Simulation summary

L21 AlAu2Sc(110) surface, 9.2 Å film
functional: PBEsol
computed bandgap energy: 0.0 eV
measured: bulk AlAu2Sc (Fm-3m): band gap 0 eV (a metal, no gap)

Al6CaPd4 (P-6m2)
functional: r2SCAN
computed bandgap energy: 0.0 eV

CaGa2Pd2Sr (P-3m1)
functional: LDA
computed bandgap energy: 0.0 eV

CrRePt6 (P4/mmm)
functional: WC
computed bandgap energy: 0.0 eV

Cu3GaHf2 (Fmmm)
functional: r2SCAN
computed bandgap energy: 0.0 eV

NaBiS2 (P41212)
functional: HSE06 with spin-orbit coupling
computed bandgap energy: 1.1 eV
measured: NaBiS2 (alloy, Fm-3m): band gap 1.4 eV (nanostructure, optical absorption)

N6NpU2 (C2/m)
functional: HSE06
computed bandgap energy: 1.0 eV

cubic N2O4 (Im-3)
functional: HSE06
computed bandgap energy: 4.4 eV